Na4Si2Te5 (space group P-1) was studied in r²SCAN+rVV10, where its volume per atom equals 30 Å³ per atom. In experiments on Na4Si2Te5 (P21/c), the volume is 30.54 Å³/atom (293 K, diffraction). Within r²SCAN, the magnesium hafnium niobium carbide MgHfNbC (space group P2/c) (2 + 2 superlattice) is found to have a volume per atom of 17 Å³ per atom. Within r²SCAN, AcP3O9 (space group C2221) is found to have an E_f of -2.7 eV atom⁻¹. Within GGA-PBEsol, Ga6AlP3As4 (space group R3m) is found to have a hole effective mass (harmonic mean over directions) of 0.166 m_0, a polycrystalline shear modulus in the Voigt-Reuss-Hill approximation of 46.27 GPa, a Young's modulus (Voigt–Reuss–Hill average) of 115.3 GPa, an elastic stiffness coefficient c11 of 145.5 GPa and an elastic stiffness coefficient c12 of 44.98 GPa. the yttrium titanium boride Y2Ti3B2 (space group Pmmn) was studied in r²SCAN, where its maximum magnetic moment on an individual atom equals 0.84 μ_B, its μ_0M_s equals 0.00 T, its absolute spin polarisation at the Fermi level equals 0.00 % and its lowest energy among non-FM spin configurations, referenced to FM equals -41 meV per magnetic atom. Within HSE, the sodium iron chromium sulfide NaFeCr4S8 (space group F-43m) is found to have a magnetic moment per atom of 0.5 μB/atom. The (11-20) surface of LiBa2CuP2 (space group P-6m2) (4.3 Å film) was studied in HSE, where its calculated bandgap energy equals 1.0 eV. NF3 (space group P213) was studied in a learned potential, harmonic, on a structure that the potential relaxed and DFT didn't, where its frequency of the softest zone-centre optic mode with a machine-learning interatomic potential (negative when imaginary) equals -26 cm-1, its MLIP highest zone-center phonon frequency without the non-analytical correction equals 1049 cm-1, its MLIP-predicted frequency of the softest cell-doubling mode (negative for an unstable mode) equals -29 cm-1, its MLIP minimum phonon frequency ω_min (negative if imaginary, otherwise 0) equals -29 cm-1 and its highest phonon wavenumber calculated with a machine-learning force field equals 1053 cm-1. NaLiRaSnSe4 (space group I-4) (-0.8% biaxial strain in the (001) plane) was studied in HSE, where its calculated bandgap energy equals 3.0 eV. Within r²SCAN+U, CrSnO2 (space group P63/mmc) is found to have an arithmetic mean of the phonon frequencies of 322 cm-1, a Debye temperature from the mean phonon frequency of 618 K, a largest gap in the phonon spectrum of 0 cm-1, a zero-point vibrational energy of 59.9 meV per atom and a heat capacity per unit mass at constant volume and 298 K of 0.393 J g⁻¹ K⁻¹. ZrO2 (001) (P42/nmc) covered by SrBi2Ta2O9 (100) (Cmc21) was studied in r²SCAN+rVV10, where its interface separation energy equals 2.00 J/m², its smallest cross-interface atomic separation equals 2.15 angstrom and its interface dipole potential step ΔV equals 0.15 eV. A (110) slab of lanthanum tantalum oxide LaTa2O6 (space group C2/m) was studied in r²SCAN, where its surface energy per unit area equals 1.0 J/m². Within r²SCAN, ErLuAg2O4 (space group P-3m1) is found to have an effective mass of holes in the a–b plane of 1.8 m_0 and a hole effective mass along c of 7.4 m_0. Within r²SCAN, intermetallic SrY4Rh5 (space group P4/mmm) is found to have a NN Y–Rh separation of 2.85 angstrom and a NN Sr–Rh separation of 3.20 angstrom. Within r²SCAN, D03 Fe3Ge (-1.2% uniaxial strain along [111]) is found to have a magnetic moment per atom of 1.8 μB/atom. Experimentally, unstrained Fe3Ge (Fm-3m) has a saturation moment per atom of 1.323 μB (saturation magnetisation). intermetallic ScCu (space group Cmcm) was studied in r²SCAN, where its average Bader volume of Sc equals 12.2 Å^3 and its average Bader volume of Cu equals 22.8 Å^3.